{"formula": "Ba3Sc2O5Cl2", "sg": "I4/mmm", "xc": "DD-r²SCANH with spin-orbit coupling", "calculated band gap [eV]": 6.27}
{"formula": "Ta2Mo2S7Se", "sg": "P3m1, #156", "xc": "optB88-vdW", "calculated band gap [eV]": 0.00}
{"formula": "Os2V", "sg": "I4/mmm, #139", "xc": "DFT-PBE", "calculated band gap [eV]": 0.00}
{"formula": "tetragonal HgAg2I4", "experiment": "HgAg2I4 (I-4): band gap 2.45 eV (nanostructure, diffuse reflectance)", "xc": "DFT-HSE06", "calculated band gap [eV]": 2.20}
{"formula": "Ca2SrI6", "sg": "C2/m, #12", "xc": "DD-r²SCANH with spin-orbit coupling", "calculated band gap [eV]": 5.54}
{"formula": "Ta5Zr3C8", "sg": "R-3m, #166", "case": "+1.6% strain applied along the [0001] axis", "xc": "DFT-PBE", "calculated band gap [eV]": 0.00}
{"formula": "SiBO3F", "sg": "P21", "xc": "DFT-HSE06", "calculated band gap [eV]": 8.66}
{"formula": "AgScS2", "sg": "Fd-3m", "xc": "DFT-r2SCAN", "calculated band gap [eV]": 1.55}
{"formula": "CaTl4Br6", "sg": "P4/mnc, #128", "xc": "DD-r²SCANH with spin-orbit coupling", "calculated band gap [eV]": 3.55}
{"formula": "PtPd2S6", "sg": "P2_1/c, #14", "xc": "DFT-HSE06", "calculated band gap [eV]": 1.40}
{"formula": "LaH3", "sg": "Fm-3m, #225", "experiment": "optical gap 1.87 eV", "xc": "DFT-r2SCAN", "calculated band gap [eV]": 0.15}
{"formula": "rock-salt SrTe", "sg": "Fm-3m, #225", "case": "biaxially strained by +1.2% in the (111) plane", "experiment": "unstrained SrTe (Fm-3m): smallest direct gap 3.6 eV (optical spectroscopy)", "xc": "GW (G₀W₀@PBE)", "calculated band gap [eV]": 2.79}